Calculated properties

Ba13In2 (P-1) / DFT (r2SCAN) / net magnetic moment μ: 0.00 Bohr magnetons per atom
Zr<sub>2</sub>Co<sub>2</sub>Pb (Cmmm, no. 65) / DFT (r2SCAN) / net magnetic moment μ: 0.00 Bohr magnetons per atom
ZrSnF<sub>6</sub> (P2/c, no. 13) / r²SCAN+rVV10 / net magnetic moment μ: 0.00 Bohr magnetons per atom
Fe<sub>2</sub>Rh<sub>6</sub>Pd (C2/m, no. 12) / DFT (r2SCAN) / net magnetic moment μ: 0.00 Bohr magnetons per atom
Ti<sub>2</sub>SnO<sub>6</sub> (P-31m, no. 162) / r²SCAN+U / net magnetic moment μ: 0.00 Bohr magnetons per atom
Cr<sub>2</sub>Co<sub>3</sub>Ni<sub>3</sub> (Fmmm, no. 69) / DFT (r2SCAN) (remark: doubtful: the cells may be in different spin or electronic states, so their differences needn't come from the stated change) / net magnetic moment μ: 0.98 Bohr magnetons per atom
V<sub>2</sub>Co<sub>3</sub>Ir<sub>3</sub> (Pmmm, no. 47) / DFT (r2SCAN) / net magnetic moment μ: 0.00 Bohr magnetons per atom
Na<sub>11</sub>CuC<sub>12</sub>O<sub>12</sub>N<sub>12</sub> (C2, no. 5) / DFT (r2SCAN) / net magnetic moment μ: 0.00 Bohr magnetons per atom
NiRh<sub>2</sub> (Immm, no. 71), on the lattice of IrRh2 / DFT (PBEsol) / net magnetic moment μ: 0.16 Bohr magnetons per atom
L21 MnCo<sub>2</sub>Ge, -3% biaxial strain in the (001) plane / DFT (PBEsol) / net magnetic moment μ: 1.25 Bohr magnetons per atom [experiment: unstrained MnCo2Ge (Fm-3m): saturation moment per atom = 1.232 μB]
TiMnTe4 (C2/m), at 6 GPa / r²SCAN+rVV10 / net magnetic moment μ: 0.56 Bohr magnetons per atom
SrMn<sub>2</sub>Sb<sub>2</sub> (P-3m1, no. 164) / HISS (remark: not the ground state; doubtful: it relaxed to a cell whose proportions differ from the given one's by over 8%) / net magnetic moment μ: 2.00 Bohr magnetons per atom
ReFeNi<sub>2</sub> (Pmma, no. 51) / DFT (r2SCAN) / net magnetic moment μ: 0.60 Bohr magnetons per atom
Al<sub>2</sub>HfTe<sub>5</sub> (Cmcm, no. 63) / r²SCAN+rVV10 / net magnetic moment μ: 0.00 Bohr magnetons per atom
FeCoB2 (Pmn21) / DFT (r2SCAN) / net magnetic moment μ: 0.33 Bohr magnetons per atom
SnSbSe<sub>3</sub> (R3m, no. 160) / r²SCAN+rVV10 / net magnetic moment μ: 0.00 Bohr magnetons per atom
LaNi<sub>2</sub> (P6/mmm, no. 191) / DFT (r2SCAN) / net magnetic moment μ: 0.00 Bohr magnetons per atom
KLiMgTe<sub>2</sub> (I-4m2, no. 119) / r²SCAN+rVV10 / net magnetic moment μ: 0.00 Bohr magnetons per atom
TiTcSb (F-43m, no. 216) / DFT (r2SCAN) / net magnetic moment μ: 0.42 Bohr magnetons per atom
CuMnO<sub>2</sub> (P-1, no. 2), +2% biaxial strain in the (001) plane / DFT (r2SCAN) / net magnetic moment μ: 0.00 Bohr magnetons per atom
Ca<sub>2</sub>Co<sub>5</sub>Ge<sub>4</sub> (Fmmm, no. 69) / DFT (r2SCAN) / net magnetic moment μ: 0.00 Bohr magnetons per atom
AgGaSi<sub>2</sub>As<sub>4</sub> (Pc, no. 7) / DFT (r2SCAN) / net magnetic moment μ: 0.00 Bohr magnetons per atom
Ti<sub>4</sub>Co<sub>3</sub>Cu (Pmmm, no. 47), +3% shear strain between [100] and [010] / MVS / net magnetic moment μ: 0.21 Bohr magnetons per atom
ordered Mg<sub>0.125</sub>Cd<sub>0.875</sub>O (P-6m2, no. 187) / hybrid DFT (HSE06) / net magnetic moment μ: 0.00 Bohr magnetons per atom